DFT results

Cd2MgBeTe4 in P-42m was studied in DD-RSH-CAM, where its calculated electronic band gap equals 2.58 eV.
Within r²SCAN+rVV10, Eu2CaAsBr3 in P4/mmm is found to have an optical absorption per unit volume of a small spherical particle in water between 400 and 700 nm of 8.9 μm²/μm³ and an optical absorption per unit volume of a small spherical particle in water between 700 and 1350 nm of 3.4 μm²/μm³.
In experiments on RhNb (Pmma), the volume is 15.25 Å³/atom (diffraction). Within GGA-PBEsol, RhNb in Pmma is found to have a volume per atom of 15.4 A^3/atom.
Ga3IrEu2 in P6_3/mmc was studied in r2SCAN meta-GGA, where its Ga 4s PDOS per atom integrated over occupied states equals 1.0, its centre of gravity of the occupied Ga 4s states with respect to the Fermi energy equals -6.51 eV, its Ga 4p PDOS per atom integrated over occupied states equals 2.0 and its centre of gravity of the occupied Ga 4p states with respect to the Fermi energy equals -2.94 eV.
Within r²SCAN+rVV10, Sn6TeSe2S3 in C2/m is found to have an average QTAIM charge of Sn of 0.93 e, an average QTAIM charge of Te of -0.70 e, an average QTAIM charge of Se of -0.89 e and an average QTAIM charge of S of -1.04 e.
GaCoSc in C2/m was studied in r²SCAN + spin-orbit coupling, where its μ_orb of Sc (spins ∥ b) equals -0.003 Bohr magnetons and its μ_orb of Co (spins ∥ b) equals 0.057 Bohr magnetons.
In experiments on In2O3 (cubic, Ia-3), the cohesive energy is 4.4626 eV per atom (0 K). In experiments on In2O3 (phase not stated), the density is 7.179 g/cm³ (cubic). Within r²SCAN+rVV10, In2O3 in Pbcn is found to have a density ρ of 7.54 g/cm^3, an energy above the convex hull of competing phases of 28 meV atom⁻¹ and a crystal binding energy relative to isolated atoms of 4.65 eV per atom.
Within r2SCAN meta-GGA, AgPt3Ba4 in Pmm2 is found to have a Ba-5d N(EF) per eV per Ba atom of 0.34, a Pt-5d N(EF) per eV per Pt atom of 0.063 and an Ag-4d N(EF) per eV per Ag atom of 0.015.